Hf3GeO8 (P-43m) was studied in r2SCAN, where its heat of formation equals -3.30 eV/atom. Within r2SCAN with HSE06 band edges, a fluorine-on-phosphorus antisite defect in SrZnPF (P4/nmm) (in the growth that favours it most) (remark: further charges may be stable) is found to have an E_form at the VBM (q = +2) of 1.01 eV, an E_form at the VBM (q = +1) of 1.51 eV and an E_form at the VBM (q = 0) of 1.83 eV. CsTbHgSe3 (Cmcm) was studied in r2SCAN+rVV10, where its average volume per atom equals 30.9 Å^3/atom. Within r2SCAN+U, Na3FeSiO4(CO3) (P21/m) is found to have a computed band gap of 2.97 eV. Within HSE06, MnAu4 (I4/m) is found to have a lowest zone-centre optic mode frequency (negative when imaginary) of 63.43 1/cm. delafossite AgScO2 (R-3m) was studied in HSE06, where its computed minimum direct band gap equals 4.16 eV and its computed Eg^SOC equals 3.50 eV. Measurements on it find an optical gap of 3.8 eV (powder, diffuse reflectance). Negative charge carriers (e⁻) in RbSrCl3 (Pnma) was studied in HSE06 + spin-orbit coupling, where its Seebeck coefficient S at T = 900 K and doping concentration 1e+18 cm⁻³ equals -525 uV/K, its Seebeck coefficient S at T = 900 K and doping concentration 1e+19 cm⁻³ equals -329 uV/K and its Seebeck coefficient S at T = 900 K and doping concentration 1e+20 cm⁻³ equals -150 uV/K. P42/mnm SnO2(100) on Ia-3 AgSbF6(100) was studied in r2SCAN+rVV10 with HSE06 band edges, where its ΔEv (SnO2 relative to AgSbF6) equals -1.18 eV and its ΔEc (SnO2 relative to AgSbF6) equals -1.66 eV.